Computed values

compound  symmetry  system  theory  result  experiment
TaMoN2  No. 187  -  PET-OMAD-S (machine-learned potential)  bulk modulus B0 335 GPa  -
KNa2P  Fm-3m  -  DFT-r2SCAN  volume per atom 23 Å³ per atom  -
CaFeCo2B2  Cmmm  -  DFT-r2SCAN  highest magnetic moment on any atom 2.00 Bohr magnetons; spontaneous magnetization 0.36 T; spin polarization ratio at the Fermi energy (absolute value) 4 %; energetic preference for ferromagnetism over the lowest-lying alternative ordering 26 meV per magnetic atom  -
RbKPd2F6  No. 225  -  DFT-r2SCAN  magnetic moment 0.0 μB per atom  -
PbSn(OH)4  No. 5  gap: HSE06, wavelength: 589, thickness: 500  r2SCAN+rVV10 with independent particles and HSE06's gap, at 589 nm  refractive index n at 589 nm (below the direct band gap) 2.02; optical birefringence at λ = 589 nm (provided ħω is below the direct bandgap) 0.089  -
Ac2PoO2  No. 139  -  r2SCAN+rVV10  density 9.21 g cm⁻³; E_hull (compound itself excluded from the hull) -252 meV per atom; E_coh 6.39 eV/atom  -
Sc3FeAl3Si2  P-62m  -  DFT-r2SCAN  density 3.64 g cm⁻³; E_hull (compound itself excluded from the hull) -22 meV per atom; E_coh 4.75 eV/atom; DOS(EF) 0.24 per eV per atom  -
Mn5Si2P  No. 140  -  DFT-r2SCAN  highest magnetic moment on any atom 3.09 Bohr magnetons; spontaneous magnetization 0.00 T; spin polarization ratio at the Fermi energy (absolute value) 0.0 %; energetic preference for ferromagnetism over the lowest-lying alternative ordering -24 meV per magnetic atom  -
Ca3BiS3I3  No. 166  -  DFT-HSE06  computed energy gap 1.4 eV  -
LiPt2AlO6  No. 12  -  r2SCAN+rVV10  shear modulus 49 GPa; modulus of elasticity in tension 122 GPa  -
KZnAs  No. 194  +1% strain applied along the [0001] axis  PET-OMat-S (machine-learned potential)  volume per atom 28 Å³ per atom  unstrained KZnAs (P63/mmc): volume 26.43 Å³/atom (diffraction)
FeO(OH)  No. 9  -  r2SCAN+U  density 2.81 g cm⁻³; E_hull (compound itself excluded from the hull) 158 meV per atom  FeO(OH) (goethite, Pnma): density 4.28 g/cm³ (specific gravity)
ZrAs  Fm-3m  -  phonons alone in PBEsol, at 300 K  300 K mean free path of conduction electrons 3.1 nm  -
Cs2AuBi  No. 63  -  DFT-r2SCAN  E_f -0.6 eV/atom  -
GaAl(BO3)2  No. 148  -  DFT-HSE06  computed energy gap 7.1 eV  -
anti-NiAs-type RhB  -  -  DFT-r2SCAN  E_f -0.4 eV/atom  -
Lu2MgS4  No. 227  -  DFT-r2SCAN  E_f -2.2 eV/atom  -
fluorite CaF2  -  -0.75% strain applied along the [110] axis  DFT (LDA)  computed energy gap 7.0 eV  unstrained CaF2 (Fm-3m): band gap 12.2 eV
TlSbP2Se6  No. 4  -  r2SCAN+rVV10  E_f -0.2 eV/atom  -
SrNi3S4  I-42m  -  DFT-PBEsol  density 4.57 g cm⁻³; DOS(EF) 0.93 per eV per atom  -
BiB2O4Br  No. 2  -  DFT-HSE06  computed minimum direct energy gap 4.49 eV  -
VCoB8  P2/m  -  DFT-r2SCAN  magnetic moment 0.0 μB per atom  -
Sc2BiAs  R-3m  -  r2SCAN+rVV10  density 6.65 g cm⁻³; E_hull (compound itself excluded from the hull) 27 meV per atom; E_coh 4.72 eV/atom; DOS(EF) 0.19 per eV per atom  -
NiRh  I41/amd  -  DFT-PBE  density 10.52 g cm⁻³; E_coh 5.19 eV/atom  -
HfVN2  No. 160  -  PET-OMat-S (machine-learned potential)  E_f -1.2 eV/atom  -
BaAl2Te4  P4/nbm  -  DFT-r2SCAN  magnetic moment 0.0 μB per atom  -
ordered Zr0.5Ti0.5Te2  No. 10  -  r2SCAN+rVV10  exfoliation energy 21.9 meV Å⁻²; exfoliation energy per unit area without the van der Waals term 5.9 meV Å⁻²  -
Hg2Te2O7  No. 44  -  r2SCANh  computed minimum direct energy gap 1.54 eV; computed band gap in the presence of spin-orbit coupling 1.32 eV; density 8.56 g cm⁻³; E_hull (compound itself excluded from the hull) 91 meV per atom  -
YNi2B2C  No. 139  -  WC  volume per atom 11 Å³ per atom  -
MnV2F6  No. 136  -  r2SCAN+U  highest magnetic moment on any atom 4.26 Bohr magnetons; spontaneous magnetization 0.10 T; energetic preference for ferromagnetism over the lowest-lying alternative ordering -6 meV per magnetic atom  -
IrB  No. 194  spin-paired calculation  DFT-r2SCAN  density 15.55 g cm⁻³; E_coh 6.77 eV/atom; DOS(EF) 0.323 per eV per atom  -
ZnCoSe2  R3m  -  DFT-r2SCAN  volume per atom 22 Å³ per atom  -